We ran PBE0@PBE on LaYNb2O8 [C2] and found that its computed band gap is 6.26 eV.
We ran r²SCAN on Na2OsTaO6 [P21/c] and found that its mass per unit volume is 7.49 g/cm^3, its decomposition energy (negative if stable) is 6 meV per atom and its atomisation energy per atom is 5.69 eV per atom.
We ran r²SCAN on FeCo7Cu [R3] and found that its mass per unit volume is 8.80 g/cm^3, its atomisation energy per atom is 4.62 eV per atom and its DOS at the Fermi level is 0.798 per eV per atom.
We ran r2SCAN on diamond (C), doped with 10^19 cm⁻³ Be, grown at 900 °C and found that its supersaturation in energy terms is 3.77 eV.
When NaTl-type LiGa (-3% biaxial strain in the (001) plane, other dimensions held) is calculated with GGA-PBE, the min. optical phonon freq. at Γ (imag. as negative) is 179.2 cm⁻¹.
When LaTeI [P21/c] (gap: HSE06, wavelength: 589, thickness: 500) is calculated with an independent-particle absorption spectrum (r2SCAN+D4, shifted to HSE06's gap), the computed optical absorption edge minus bandgap is 0.08 eV, the spread in the absorption edge across light polarizations is 0.47 eV, the α at λ = 589 nm is 0.00 per μm, the maximum theoretical power conversion efficiency (PCE) of a solar absorber layer 500 nm thick is 15.1 %, the index of refraction at 589 nm is 2.85 and the birefringence at 589 nm is 0.378.
When wurtzite MgSe is calculated with GGA-PBE, the elastic stiffness coefficient c33 is 68.71 GPa, the elastic stiffness coefficient c44 is 14.59 GPa, the Poisson's ratio (Hill) is 0.344, the longitudinal wave velocity of the polycrystalline aggregate is 4.556 km/s, the transverse sound velocity vt of the polycrystalline aggregate is 2.224 km/s and the Debye temperature (elastic) is 248.1 K.
When Bi2Si2O7 [P-1] is calculated with r2SCAN with spin-orbit coupling, the electronic band gap Eg at the r²SCAN+SOC level is 3.57 eV.
When SrCuSi3 [I4mm] is calculated with r²SCAN, the heat of formation is -0.28 eV per atom.
When zinc-blende AlSb is calculated with PET-OMAD-S (machine-learned potential), the atomic volume is 29.1 Å^3/atom. Measurements on it find a volume of 28.86 Å³/atom (diffraction).
We ran GGA-PBE on the (111) facet of bcc In (4.3 Å film) (remark: doubtful) and found that its D(E) averaged from about 0.2 eV below to about 0.2 eV above EF is 0.287 states/eV per atom.
We ran r²SCAN on Ni3TeO6-type Mn2FeWO6 and found that its mass per unit volume is 6.72 g/cm^3, its decomposition energy (negative if stable) is 78 meV per atom and its atomisation energy per atom is 5.59 eV per atom.